DFT results

According to r2SCAN, rhombohedral N3Ti7 in R-3m has a maximum magnetic moment on an individual atom of 0.63 μ_B, a magnetization of 0.00 T, an absolute DOS spin polarization at EF of 0.0 % and an energy advantage of parallel spin alignment over the best alternative arrangement of -5 meV per magnetic atom. According to r2SCAN, rhombohedral C2S2U5 in R-3m (remark: the magnetic order is undecided) has a maximum magnetic moment on an individual atom of 2.14 μ_B, a magnetization of 0.00 T, an absolute DOS spin polarization at EF of 0.0 % and an energy advantage of parallel spin alignment over the best alternative arrangement of -4 meV per magnetic atom. At the r2SCAN level, AlCmO3 in Pnma shows a maximum magnetic moment on an individual atom of 6.42 μ_B, a magnetization of 0.00 T and an energy advantage of parallel spin alignment over the best alternative arrangement of -13.6 meV per magnetic atom. At the PBE level, CsCr2NSe2 in Pmm2 shows a maximum magnetic moment on an individual atom of 2.06 μ_B, a magnetization of 0.00 T and an energy advantage of parallel spin alignment over the best alternative arrangement of -116 meV per magnetic atom. According to r²SCAN+rVV10, tetragonal EuFSbZn in P4/nmm (remark: the magnetic order is undecided) has a maximum magnetic moment on an individual atom of 6.73 μ_B, a magnetization of 0.00 T and an energy advantage of parallel spin alignment over the best alternative arrangement of -3 meV per magnetic atom. At the r2SCAN level, SrSmNiO4 in I4mm (remark: 4f moments left out; the magnetic order is undecided) shows a maximum magnetic moment on an individual atom of 0.97 μ_B, a magnetization of 0.13 T, an absolute DOS spin polarization at EF of 100 % and an energy advantage of parallel spin alignment over the best alternative arrangement of -1 meV per magnetic atom. According to r2SCAN, tetragonal AlTe2Ti4V in I4/mcm has a maximum magnetic moment on an individual atom of 1.41 μ_B, a magnetization of 0.00 T, an absolute DOS spin polarization at EF of 0.0 % and an energy advantage of parallel spin alignment over the best alternative arrangement of -28 meV per magnetic atom. Experiment gives CaO4V2 (monoclinic distorted CaFe2O4-type, P21/c) an ordered moment of 1.01 μB (single crystal, for V, 6 K, single-crystal neutron diffraction). At the r2SCAN level, monoclinic CaO4V2 in P21/m shows a maximum magnetic moment on an individual atom of 1.41 μ_B, a magnetization of 0.00 T and an energy advantage of parallel spin alignment over the best alternative arrangement of -73 meV per magnetic atom. According to r²SCAN+U, monoclinic F4NaNi in C2 has a maximum magnetic moment on an individual atom of 1.74 μ_B and an energy advantage of parallel spin alignment over the best alternative arrangement of -2 meV per magnetic atom. At the PBE level, cubic CrF6MoRb2 in Fm-3m shows a maximum magnetic moment on an individual atom of 3.70 μ_B, a magnetization of 0.55 T, an absolute DOS spin polarization at EF of 100 % and an energy advantage of parallel spin alignment over the best alternative arrangement of 21 meV per magnetic atom. At the r2SCAN level, hexagonal vanadium(II) selenide (VSe) in P63/mmc shows a maximum magnetic moment on an individual atom of 2.39 μ_B, a magnetization of 0.00 T and an energy advantage of parallel spin alignment over the best alternative arrangement of -239.6 meV per magnetic atom. At the r²SCAN+U level, cubic Ba2MnO6Rh in Fm-3m shows a maximum magnetic moment on an individual atom of 3.24 μ_B, a magnetization of 0.53 T, an absolute DOS spin polarization at EF of 52 % and an energy advantage of parallel spin alignment over the best alternative arrangement of 16 meV per magnetic atom. Experimentally, FeOF (P42/mnm) has an ordered moment of 4.8 μB (for Fe, 4.2 K). According to PBE, FeOF in Pmn21 has a maximum magnetic moment on an individual atom of 3.79 μ_B and a magnetization of 1.66 T. At the r2SCAN level, orthorhombic NiSe3Th in Pnma shows a maximum magnetic moment on an individual atom of 1.24 μ_B, a magnetization of 0.00 T and an energy advantage of parallel spin alignment over the best alternative arrangement of -185 meV per magnetic atom. As measured, LiCoPO4 (Pnma) has an ordered moment of 3.54 μB (for Co, at a low temperature, by neutron diffraction, on a single crystal) and a saturation moment per atom of 0.5143 μB (olivine, orthorhombic, along b, pulsed-field magnetization). At the r²SCAN+U level, olivine-type lithium cobalt(II) phosphate shows a maximum magnetic moment on an individual atom of 2.62 μ_B, a magnetization of 0.00 T and an energy advantage of parallel spin alignment over the best alternative arrangement of -9 meV per magnetic atom. According to r2SCAN, Sc5NiBi3 in P63/mcm has a maximum magnetic moment on an individual atom of 0.46 μ_B, a magnetization of 0.11 T, an absolute DOS spin polarization at EF of 32 % and an energy advantage of parallel spin alignment over the best alternative arrangement of 4 meV per magnetic atom. At the r2SCAN level, YMgNi4 in F-43m (remark: the magnetic order is undecided) shows a maximum magnetic moment on an individual atom of 0.16 μ_B, a magnetization of 0.07 T, an absolute DOS spin polarization at EF of 27 % and an energy advantage of parallel spin alignment over the best alternative arrangement of 1 meV per magnetic atom. At the r2SCAN level, rhombohedral Fe3MnRh4 in R-3m shows a maximum magnetic moment on an individual atom of 3.95 μ_B, a magnetization of 1.96 T, an absolute DOS spin polarization at EF of 61 % and an energy advantage of parallel spin alignment over the best alternative arrangement of 23 meV per magnetic atom. As measured, MnF2 (rutile, P42/mnm) has an ordered moment of 5 μB (for Mn). According to r²SCAN+U, tetragonal manganous fluoride (MnF2) in I4/m has a maximum magnetic moment on an individual atom of 4.25 μ_B, a magnetization of 0.00 T and an energy advantage of parallel spin alignment over the best alternative arrangement of -9 meV per magnetic atom. At the r2SCAN level, cubic BLaRh3 in Pm-3m shows a maximum magnetic moment on an individual atom of 0.20 μ_B, a magnetization of 0.08 T, an absolute DOS spin polarization at EF of 30 % and an energy advantage of parallel spin alignment over the best alternative arrangement of 3 meV per magnetic atom. According to r2SCAN, Cm2Au2In in P4/mbm has a maximum magnetic moment on an individual atom of 6.86 μ_B, a magnetization of 0.00 T, an absolute DOS spin polarization at EF of 0.0 % and an energy advantage of parallel spin alignment over the best alternative arrangement of -24 meV per magnetic atom. At the r2SCAN level, MgMn2Ni4Al in P4/mmm shows a maximum magnetic moment on an individual atom of 3.74 μ_B, a magnetization of 1.19 T, an absolute DOS spin polarization at EF of 44 % and an energy advantage of parallel spin alignment over the best alternative arrangement of 69.5 meV per magnetic atom. At the r²SCAN+U level, Mn(PF6)F in Imma shows a maximum magnetic moment on an individual atom of 4.10 μ_B, a magnetization of 0.00 T and an energy advantage of parallel spin alignment over the best alternative arrangement of -12 meV per magnetic atom. According to r²SCAN+U, rhombohedral CoLa2O6Ru in R-3 has a maximum magnetic moment on an individual atom of 2.55 μ_B, a magnetization of 0.09 T and an energy advantage of parallel spin alignment over the best alternative arrangement of -10 meV per magnetic atom. At the r2SCAN level, orthorhombic Co5LaP3 in Cmcm shows a maximum magnetic moment on an individual atom of 0.92 μ_B, a magnetization of 0.32 T, an absolute DOS spin polarization at EF of 32 % and an energy advantage of parallel spin alignment over the best alternative arrangement of 6 meV per magnetic atom. At the r2SCAN level, trigonal Be4MoTi in P-3m1 shows a maximum magnetic moment on an individual atom of 0.66 μ_B, a magnetization of 0.00 T, an absolute DOS spin polarization at EF of 0.0 % and an energy advantage of parallel spin alignment over the best alternative arrangement of -18 meV per magnetic atom. According to r²SCAN+U, Cr4O5(OH)3 in Pm (remark: the magnetic order is undecided) has a maximum magnetic moment on an individual atom of 2.36 μ_B, a magnetization of 1.05 T, an absolute DOS spin polarization at EF of 100 % and an energy advantage of parallel spin alignment over the best alternative arrangement of 2.2 meV per magnetic atom. When Mn2SiO4 (Pnma) is measured, the ordered moment is 2.56 μB (tephroite, single crystal, for Mn, 20 K, M1 site, antiferromagnetic component, in applied magnetic field, polarized neutron diffraction). According to HSE06, Mn2SiO4 in Pnma has a maximum magnetic moment on an individual atom of 4.26 μ_B, a magnetization of 0.00 T and an energy advantage of parallel spin alignment over the best alternative arrangement of -27 meV per magnetic atom. In experiments on MnPdGe (P-62m), the saturation moment per atom is 1.167 μB (powder, 6 K, saturation magnetization). At the r2SCAN level, MnPdGe in Pnma (remark: the magnetic order is undecided) shows a maximum magnetic moment on an individual atom of 3.95 μ_B, a magnetization of 0.00 T, an absolute DOS spin polarization at EF of 0.0 % and an energy advantage of parallel spin alignment over the best alternative arrangement of -3 meV per magnetic atom. According to r2SCAN, hexagonal CuEuNi4 in P-6m2 has a maximum magnetic moment on an individual atom of 6.63 μ_B, a magnetization of 0.71 T, an absolute DOS spin polarization at EF of 78 % and an energy advantage of parallel spin alignment over the best alternative arrangement of -25 meV per magnetic atom. At the r2SCAN level, hexagonal C2CrTi in P63/mmc shows a maximum magnetic moment on an individual atom of 0.32 μ_B, a magnetization of 0.00 T, an absolute DOS spin polarization at EF of 0.0 % and an energy advantage of parallel spin alignment over the best alternative arrangement of -0.5 meV per magnetic atom. According to r2SCAN, MnFeCo3 in Cm has a maximum magnetic moment on an individual atom of 3.36 μ_B, a magnetization of 2.38 T, an absolute DOS spin polarization at EF of 43 % and an energy advantage of parallel spin alignment over the best alternative arrangement of 147 meV per magnetic atom.